Calculated properties

## B1 barium monoselenide, -1% (001) biaxial strain
HSE06@PBE results
calculated band-gap energy: 2.7 eV
experimental value: unstrained BaSe (Fm-3m): band gap 3.58 eV

## ordered Hg0.5Zn0.5I2 in #11
HSE06 hybrid DFT results
calculated band-gap energy: 2.4 eV

## Na2CuBe3P3 in #160
DFT (PBEsol) results
calculated band-gap energy: 0.6 eV

## Mg2InSbO6 in #146
G0W0 with spin-orbit coupling results
calculated band-gap energy: 4.8 eV

## CsTlI3 in #221
DFT (PBEsol) results
calculated band-gap energy: 0.0 eV

## gallium trihydride (GaH3) in #227
rev-vdW-DF2 results
calculated band-gap energy: 0.2 eV

## ordered HfBr1.5Cl1.5 in #189
HSE06 hybrid DFT results
calculated band-gap energy: 0.0 eV

## lithium indium sulfide (LiInS2) in #6
an optimally tuned hybrid with spin-orbit coupling results
calculated band-gap energy: 3.2 eV
experimental value: LiInS2 (Pna21): band gap 3.59 eV (298 K)